| Compound | Symmetry | System | experiment | Functional | Remark | Result |
|---|---|---|---|---|---|---|
| KF | Fm-3m | - | - | DFT-PBE | doubtful | hole mass (harmonic mean over directions) 2.975 m_e |
| 3C-SiC | - | -0.8% uniaxial strain along [110] | unstrained SiC (3C, F-43m): hole mass = 0.45 m_e | optB88-vdW | - | hole mass (harmonic mean over directions) 0.506 m_e; energy relative to the unstrained cell 0.979 meV/atom; uniaxial stress, positive in tension -3.769 GPa |
| cubic diamond (C) | - | +1.6% uniaxial strain along [001], other dimensions held | unstrained C (diamond, Fd-3m): hole mass = 0.75 m_e (298 K) | PBE+D2 | - | hole mass (harmonic mean over directions) 0.343 m_e; energy relative to the unstrained cell 4.732 meV/atom; uniaxial stress, positive in tension 16.81 GPa |
| ordered WS0.5Se1.5 | Pmn2_1, orthorhombic | -0.75% biaxial strain in the (001) plane | - | PBE+D3(BJ) | - | hole mass (harmonic mean over directions) 0.828 m_e; energy relative to the unstrained cell 1.785 meV/atom; mean in-plane stress, positive in tension -1.913 GPa |
| α-LiFeO2-type LiInO2 | - | - | - | GLLB-SC | - | hole mass (harmonic mean over directions) 0.976 m_e |
| AlSe | - | two-dimensional crystal, -0.75% uniaxial strain along a shortest lattice vector | - | DFT (LDA) | - | hole mass (harmonic mean over directions) 0.736 m_e; energy relative to the unstrained cell 0.373 meV/atom; uniaxial stress, positive in tension -0.352 N/m |
| anatase TiO2 | - | - | hole mass = 0.8 m_e (anatase) | revPBE | - | hole mass (harmonic mean over directions) 1.479 m_e |
| K2CaMgF6 | Fm-3m, cubic | - | - | DFT-PBEsol | doubtful | hole mass (harmonic mean over directions) 3.202 m_e |
| tetragonal ZnF2 | - | -1.5% uniaxial strain along [001] | - | DFT-PBE | doubtful | hole mass (harmonic mean over directions) 1.690 m_e |
| PbF2 | Fm-3m | - | - | GLLB-SC | doubtful | hole mass (harmonic mean over directions) 6.088 m_e |
| zinc-blende BAs | - | -1.6% biaxial strain in the (111) plane | unstrained BAs (cubic, F-43m): Young's modulus = 388 GPa (single crystal); unstrained BAs (zinc blende, F-43m): shear modulus = 128 GPa (single crystal, from measured elastic constants) | DFT-PBEsol | - | hole mass (harmonic mean over directions) 0.239 m_e; shear modulus (Hill average) 134.4 GPa; Young's modulus (Hill average) 313.7 GPa; energy relative to the unstrained cell 8.425 meV/atom; mean in-plane stress, positive in tension -6.366 GPa |
| Ga2AlP2As | Imm2, orthorhombic | - | - | PBE+D3(BJ) | - | hole mass (harmonic mean over directions) 0.224 m_e |